The (001) face of barium cadmium antimonide Ba₂Cd₂Sb₃ in C2/m (Ba-terminated, with Sb beneath, from the bulk band edges) was studied in HSE06, where its VBM depth below vacuum equals 3.28 eV.
the sodium calcium hafnium oxide Na₂CaHfO₄ in P2/m was studied in r2SCAN, where its VB1–VB2 splitting equals 0.14 eV.
Within r2SCAN, the (010) surface of Ta3NbO6 in P-1 is found to have a γ_surf of 1.02 J m⁻².
CuAl2AsSe2 in I-4m2 was studied in M05-2X, where its theoretical band gap E_g equals 4.44 eV.
Within r2SCAN+rVV10 with HSE06 band edges, a cubic Cu₃NbSe₄ (110)/cubic La₂Hf₂O₇ (110) junction is found to have a hole barrier from Cu₃NbSe₄ into La₂Hf₂O₇ of 2.59 eV and an electron barrier from La₂Hf₂O₇ into Cu₃NbSe₄ of -1.16 eV.
Within r2SCAN with HSE06 band edges, a Li substitutional on Ca (Li_Ca) in perovskite SnCaO₃ is found to have an emission bandwidth at 300 K for electron capture by a center of charge 0 of 0.64 eV.
Within r2SCAN+U, CoLi₆OF₆ in C2/m is found to have an energy above the convex hull of 29 meV atom⁻¹ and a ρ of 3.27 g/cc.
Nb4SiC3 in P63/mmc was studied in r2SCAN, where its average interband contribution to Im(ε) in the 800–2500 nm range equals 41.
Within r2SCAN, the gold fluoride AuF₃ in R-3c is found to have a theoretical bandgap volume deformation potential α_V of -5.46 eV, a theoretical direct-gap volume deformation potential a_V of -2.01 eV and a relative change in magnetic moment per unit volumetric strain, (dM/M)/(dV/V) of -4.02.
Within r2SCAN+rVV10, PdTeCl2 in P-1 is found to have an energy above the convex hull of 4 meV atom⁻¹, a cohesive energy per atom of 3.05 eV/atom, a ρ of 5.22 g/cc and a formation energy E_f calculated with spin–orbit coupling (SOC) of -0.654 eV/atom.
Within MPB, on r2SCAN with the gap of HSE06, AgGeSbSe₃ in P2₁/c is found to have a smallest centre-to-centre separation of a waveguide pair at λ = 1550 nm of 942 nm.
intermetallic V₃Mn₄Al(211) surface in Im-3m was studied in r2SCAN+rVV10, where its γ_surf equals 2.63 J m⁻².
2H-CuAlO2 in P63/mmc (-3.6% biaxial strain in the (11-20) plane, other dimensions held) was studied in r2SCAN+D3(BJ)-ATM, where its static k value equals 8.9. In the lab, unstrained CuAlO2 (R-3m) shows a static permittivity of 5.5 (single crystal, along c, polarized infrared reflectance).
ordered Mg₀.₅Hg₀.₅S in Pmc2₁ was studied in r2SCAN (remark: signs depend on the cell's orientation), where its linear electrooptic coefficient r33 (electronic only) equals 2.48 pm/V, its linear electrooptic coefficient r23 (electronic only) equals -1.36 pm/V, its linear electrooptic coefficient r51 (electronic only) equals -1.18 pm/V, its linear electrooptic coefficient r42 (electronic only) equals -1.32 pm/V and its linear electrooptic coefficient r13 (electronic only) equals -1.16 pm/V.
Mo₃TiS₆Te₂ in P3m1 (-1.5% biaxial strain in the (0001) plane) was studied in rVV10, where its density of states within about 0.4 eV of the Fermi energy equals 0.197 states/eV per atom, its E_strain equals 6.008 meV atom⁻¹ and its average in-plane stress (tensile positive) equals -3.216 GPa.
intermetallic Mo₂Ru₃Cu₂Rh in Amm2 was studied in PET-OMat-S (machine-learned potential), where its modulus of rigidity (Hill average) equals 88.78 GPa, its E_VRH equals 237.4 GPa, its Hill-averaged Poisson ratio equals 0.337, its longitudinal sound velocity v_l (polycrystalline) equals 5.754 km/s, its polycrystalline transverse sound velocity equals 2.853 km/s and its elastic Debye temperature θ_D equals 397.5 K.
Within r2SCAN, CrHf3S6 in R-3 is found to have a size of the S NMR quadrupolar coupling C_Q of 4.35 MHz and a highest-frequency S NQR line of 2.38 MHz.
YCu3Ga4 in P4/mmm was studied in r2SCAN, where its Re(ε) at 633 nm equals -5.6 and its imaginary dielectric function ε_2(633 nm) equals 17.
the strontium copper sulfide Sr₂CuS₃ in Immm was studied in HSE06, where its theoretical band gap E_g equals 0.00 eV.
Cs2RbScBi2 in Ibam was studied in r2SCAN+rVV10, where its bismuth electric field gradient (V_zz) equals 12.6 ×10²¹ V/m², its η_Q(Bi) equals 0.49, its size of the Bi NMR quadrupolar coupling C_Q equals 129 MHz and its highest-frequency Bi NQR line equals 21.0 MHz.
Within r2SCAN, NiPtIn4 in P4/mmm is found to have an imaginary dielectric function ε_2 (interband only) at 3 eV of 15 and an imaginary dielectric function ε_2 (interband only) at 5 eV of 5.9.
Within HSE06, intermetallic Mo₆RuAg in Pm-3 is found to have a V/N of 15.4 Å^3/atom.
Within r2SCAN+rVV10, the cesium barium manganese sulfide CsBaMnS₄ in P2₁/m is found to have an E_f of -1.37 eV/atom.
Within r2SCAN+rVV10, PbMo₂O₁₁Se₂ in P-1 (remark: without LO-TO splitting) is found to have an ω_max(Γ) of 980 cm-1.
Within HSE06, Tl₂I₃O₉ in P-1 is found to have a theoretical minimum direct energy gap of 3.07 eV, a theoretical band gap including spin-orbit coupling of 2.95 eV and a theoretical SOC-corrected minimum direct gap of 3.06 eV.
Within r2SCAN, LaYRuPd in F-43m is found to have a unit-cell edge length a of 7.052 Å.
Within PBEsol, the lead tin selenide PbSn₃Se₄ in Cmmm is found to have a V/N of 26.8 Å^3/atom.
the cerium plutonium oxide CePu₂O₆ in P-3m1 was studied in HSE06, where its theoretical minimum direct energy gap equals 2.49 eV.
the scandium selenide ScSe₂ in C2/m (at 600 K) was studied in r2SCAN, where its a-axis lattice thermal conductivity of a single 100 nm grain equals 0.91 W m⁻¹ K⁻¹, its b-axis lattice thermal conductivity of a single 100 nm grain equals 2.9 W m⁻¹ K⁻¹ and its lattice thermal conductivity along the c axis within a single 100 nm grain equals 2.7 W m⁻¹ K⁻¹.
The F-Hf pair (F_O–Hf_Al) in theta-Al₂O₃ was studied in HSE06, where its net magnetic moment of the defect with charge +2 equals 0 Bohr magnetons, its net magnetic moment of the defect with charge 0 equals 0 Bohr magnetons, its net magnetic moment of the defect with charge -1 equals 1 Bohr magnetons and its net magnetic moment of the defect with charge -2 equals 0 Bohr magnetons.
Within r2SCAN+U+rVV10, NiRb₂Br₄Cl₂ in I4/mmm is found to have a DOS(E_F) of 0.31 per eV per atom.
cotunnite-type SrH2 in Pnma was studied in PET-OMAD-S (machine-learned potential) (remark: without LO-TO splitting), where its ω_max(Γ) equals 1043 cm-1.